formula, space group, case, theory, remark, result, expt.
Ag2Cu2P4Sr3, "P-3m1, trigonal", -, PET-OMat-S (machine-learned potential), without LO-TO splitting, maximum zone-center phonon frequency (no LO-TO splitting) 310 cm-1, -
ScIn(AsO4)2, I-4m2, -, r²SCAN, -, in-plane (ab) electron effective mass 0.40 m_e; electron effective mass along c 0.35 m_e, -
Co15S32TlZn8, "C2/m, monoclinic", non-spin-polarized, r²SCAN, -, mass per unit volume 4.86 g/cm³; cohesion energy 3.81 eV per atom, -
CNSc4, "P2/m, monoclinic", -, r²SCAN, -, intensity reflection coefficient at 450 nm 26 %; intensity reflection coefficient at 550 nm 25 %; intensity reflection coefficient at 633 nm 28 %; intensity reflection coefficient at 650 nm 31 %, -
Ge4PbSn, "P3m1, trigonal", -, PET-OMAD-S (machine-learned potential), -, bulk elastic modulus 48 GPa, -
BaMgIrIn2, P4/mmm, -, r²SCAN, -, Ba 5d PDOS at E_F (states/eV/Ba atom) 0.94; Ir 5d PDOS at E_F (states/eV/Ir atom) 0.48; In 5s PDOS at E_F (states/eV/In atom) 0.015; In 5p PDOS at E_F (states/eV/In atom) 0.31, -
Ag3Se4Ta, "P-43m, cubic", -, HSE, -, ε_inf 4.88; optical index n 2.21; birefringence 0.000; below-bandgap Fresnel reflectance 0.142; α_el 31.3 Å³ per formula unit, -
Ruddlesden–Popper O7Sr3Ti2, "I4/mmm, tetragonal", -, r²SCAN shifted to the HSE06 gap, -, refractive index in the long-wavelength limit 2.12; ε_inf 4.48; index of refraction at 589 nm 2.19; long-wavelength Δn 0.027; refractive-index anisotropy at 589 nm 0.029; Abbe's number 22, "electronic permittivity 4.7 (powder, infrared reflectivity fit)"
Mg6ScY3, "P2_1/m, monoclinic", -, r²SCAN, -, mean Y Bader volume 23.7 Å3; mean Sc Bader volume 19.8 Å3; mean Mg Bader volume 27.8 Å3, -
VW, "P2_1/m, monoclinic", -, r²SCAN, -, "absorption cross section per particle volume (C_abs/V) for a small sphere immersed in water, 400 to 700 nm 11 μm²/μm³; absorption cross section per particle volume (C_abs/V) for a small sphere immersed in water, 700 to 1350 nm 4.5 μm²/μm³", -
Al4GaP5, "Imm2, orthorhombic", -, r²SCAN, -, frequency of the most intense IR-active phonon 439 cm-1; IR intensity of the most intense mode 1406 km/mol; total integrated IR intensity 4738 km/mol; wavenumber of the highest-lying longitudinal polar phonon 492 cm-1, -
(001)-oriented In2Mg surface, "I4/mmm, tetragonal", slab: large, r²SCAN, -, energy of chlorine adsorption with the regularized-restored SCAN (r²SCAN) functional -0.89 eV, -
Ga5Rh6Sc, "Cmmm, orthorhombic", -, r²SCAN, -, mean atoms-in-molecules (AIM) charge on Sc 1.57 e; mean atoms-in-molecules (AIM) charge on Rh -0.75 e; mean atoms-in-molecules (AIM) charge on Ga 0.58 e, -
C12H11IN2S, "Cc, monoclinic", -, r²SCAN+rVV10, -, C44 2.2 GPa; C55 7.4 GPa; C66 7.0 GPa; C15 -1.7 GPa; C25 -2.2 GPa; C35 0.8 GPa, -
BaInTaO5, C2/c, holes, HSE06 + spin-orbit coupling, -, S at carrier concentration 1e+18 cm⁻³ and T = 300 K 695 μV/K; S at carrier concentration 1e+19 cm⁻³ and T = 300 K 496 μV/K; S at carrier concentration 1e+20 cm⁻³ and T = 300 K 298 μV/K; S at carrier concentration 1e+21 cm⁻³ and T = 300 K 109 μV/K, -
Sr2ScP2, Ibam, -, r²SCAN+rVV10, -, Sc quadrupolar coupling magnitude 20.8 MHz; highest zero-field quadrupole resonance frequency of the Sc nuclei 4.06 MHz; V_zz at the P nucleus 1.98 ×10²¹ V/m²; EFG asymmetry (P) 0.69, -